First-principles data

PBEsol+DMFT gives D019 Fe₃Ge (space group P6₃/mmc) an electronic heat capacity coefficient of 113.60 mJ/(mol K²). PBEsol+DMFT gives Sc₂MoSi₅ (scandium molybdenum silicide) (space group I4mm) an electronic heat capacity coefficient of 9.376 mJ/(mol K²). PBEsol+DMFT predicts that intermetallic HfPd₈ (space group I4/mmm) has an electronic heat capacity coefficient of 14.283 mJ/(mol K²). PBEsol+DMFT predicts that BaRhCl6 (space group R-3m) has an electronic heat capacity coefficient of 36.392 mJ/(mol K²). PBEsol+DMFT gives the (100) face of intermetallic LaScTiIr₂ (space group I4̄m2) (4.3 Å thick) an electronic heat capacity coefficient of 8.090 mJ/(mol K²). In experiments on TiSi2 (Fddd), the Sommerfeld coefficient is 3.36 mJ/(mol K²) (from 1.6 to 22 K, from the heat capacity, on a single crystal). PBEsol+DMFT gives titanium disilicide (TiSi2) (space group Cmcm) (at the lattice parameters of ZrSi₂) an electronic heat capacity coefficient of 2.799 mJ/(mol K²). PBEsol+DMFT predicts that intermetallic Co₂Pt₂NiAl (space group C2/m) (uniaxially strained by +3% along [001]) has an electronic heat capacity coefficient of 71.94 mJ/(mol K²). PBEsol+DMFT predicts that the (101̄0) face of intermetallic Y₃Ir₂NiAl₃ (space group P6̄2m) (6.0 Å thick) has an electronic heat capacity coefficient of 16.812 mJ/(mol K²).